Calculated properties

AlCuZr (space group Imma) was studied in the RPA on the volume (on r2SCAN's orbitals), where its volume in the random-phase approximation equals 16.18 Å^3/atom. Measurements on NiSc (Pm-3m) find a volume of 15.94 Å³/atom (diffraction). Within the RPA on the volume (on r2SCAN's orbitals), NiSc (space group Pm-3m) is found to have a volume in the random-phase approximation of 15.79 Å^3/atom.